Calculated properties

According to r2SCAN, Zr3IrCu2 [Cmmm, orthorhombic] has an absorption of a small sphere in water (400 to 700 nm) of 21 μm²/μm³ and an absorption of a small sphere in water (700 to 1350 nm) of 4.3 μm²/μm³.
At the r²SCAN+rVV10 with HSE06 band edges level, the Ga_Ge defect in Ge2TeSe [R3m, rhombohedral] (at (0, 0, 0.17) on Wyckoff site 3a, growth optimized to form this defect) shows a formation energy with Fermi level in mid gap of 0.59 eV.
At the PBEsol level, Sn2Ge3Se4Te [Cm, monoclinic] shows a calculated gap between filled and empty levels of 0.050 eV.
At the r²SCAN with spin–orbit coupling level, C4H14MnN8O6 [P-1, triclinic] shows a spin magnetisation of 0.19 T.
At the r2SCAN level, Ag3NSeO3 [R3c, rhombohedral] shows an energy above hull of 327 meV/atom, a cohesive energy of 3.15 eV/atom and a density of 6.46 g/cm³.
At the r²SCAN+rVV10 level, the 119Sn Mössbauer spectrum of SnGe2Te3 [Immm, orthorhombic] shows an isomer shift against CaSnO3 or SnO2 (Sn) of 3.38 mm/s, a quadrupole splitting (Sn) of 0.26 mm/s and a field gradient Vzz (Sn) of -3.08 ×10²¹ V/m².
According to HSE06, the Er_Ca defect in cubic antiperovskite Ca3SnO (remark: 4f levels left out) has a transition level above valence band (+1/0) of 0.37 eV and a transition level below conduction band (+1/0) of 0.00 eV.
According to r²SCAN+U, CoPO4·H2O [C2/c, monoclinic] has a hole mass (at 14° from c) of 2.0 m_e, a hole mass (along b) of 2.1 m_e and a hole mass (at 14° from the normal to the bc plane) of 10 m_e.
At the r²SCAN+rVV10 level, I41md NbAs(001) on Fm-3m YB12(100) shows a shortest distance across of 2.15 Å and a contact potential of -0.78 eV.
According to mBEEF, ZrCo3Ge2Si2 [Pm, monoclinic] has a density of states within about 0.2 eV of the Fermi level of 0.595 states/eV per atom.
According to a dielectric-dependent hybrid with spin–orbit coupling, the β-Al0.75In0.5Ga0.75O3/β-Al0.5In0.25Ga1.25O3 heterojunction grown on β-Al0.75In0.5Ga0.75O3(001) has an electron barrier from the first layer into the second of 0.067 eV, a calculated first layer's gap of 4.942 eV and a calculated second layer's gap of 4.977 eV.
At the r2SCAN level, BaY6Si3B6O24F2 [P3m1, trigonal] (remark: signs depend on the cell's orientation) shows a second-harmonic coefficient (d33) of 3.58 pm/V, a second-harmonic coefficient (d31) of -1.87 pm/V and a second-harmonic coefficient (d22) of 0.38 pm/V.
At the r2SCAN level, Pd5Ag2Si3 [Pnma, orthorhombic] shows a magnetic moment of 0.00 μB/atom.
At the HSE06 level, gamma-CuI [F-43m, cubic] shows a calculated smallest direct gap of 2.737 eV. Experiment gives it a band gap of 3.12 eV.
At the MACE-MPA-0 (machine-learned potential) level, WPd9Au2 [I4/mmm, tetragonal] shows a volume of 15.8 Å³/atom.
According to HSE06, BaAl12O19 [P63mc] has a calculated band gap of 6.72 eV.
According to r2SCAN, La21Fe8C12Sb7 [Fm-3m, cubic] has a magnetic moment of 0.00 μB/atom.
At the r²SCAN+rVV10 level, CuTe(001) [Pmmn] on a CuInTe2(001) [I-42d] substrate (remark: this method failed a lab check: work of separation) shows a work of separation of 0.165 J/m².
According to r2SCAN, YCrOTe2 [C2/m, monoclinic] has a rms displacement along one axis at 298 K (Y) of 0.091 Å, a rms displacement along one axis at 298 K (Cr) of 0.089 Å, a rms displacement along one axis at 298 K (O) of 0.087 Å and a rms displacement along one axis at 298 K (Te) of 0.091 Å.
According to r²SCAN+D3(BJ), As3P [P-1, triclinic] (remark: without LO-TO splitting) has a highest zone-center phonon of 355 cm-1.
According to AMSET (r²SCAN's bands fitted to HSE06's, with spin-orbit coupling), B2O3 [Pbcn, orthorhombic] (temperature: 300, bands: hse06, carriers: electrons, doping: 19) has a Seebeck coefficient with 10¹⁹ electrons per cm³ at 300 K by AMSET of -235 μV/K, a peak power factor with electrons at 300 K by AMSET along the best axis of 8.3 μW/(cm K²) and a ratio of the best axis's peak power factor with electrons at 300 K by AMSET to the worst axis's at that doping of 1.6.
According to HSE06, HfCuAl [P4/nmm, tetragonal] (fixed HfCuSn cell) has a density of states within about 0.2 eV of the Fermi level of 0.630 states/eV per atom.
At the strained cells' levels (r²SCAN, without spin-orbit coupling) level, MgCN2 [R-3m] (temperature: 900, bands: hse06, carriers: holes, doping: 19) shows a holes' deformation potential of 2.2 eV.
At the r2SCAN level, KNa2SbF6 [R3, rhombohedral] shows an electrons per atom (filled shells, K 3p) of 6.0, a band centre from the valence band top (filled shells, K 3p) of -11.43 eV, an electrons per atom (filled shells, Sb 5s) of 1.7, a band centre from the valence band top (filled shells, Sb 5s) of -5.46 eV, an electrons per atom (filled shells, Sb 5p) of 1.2 and a band centre from the valence band top (filled shells, Sb 5p) of -4.19 eV.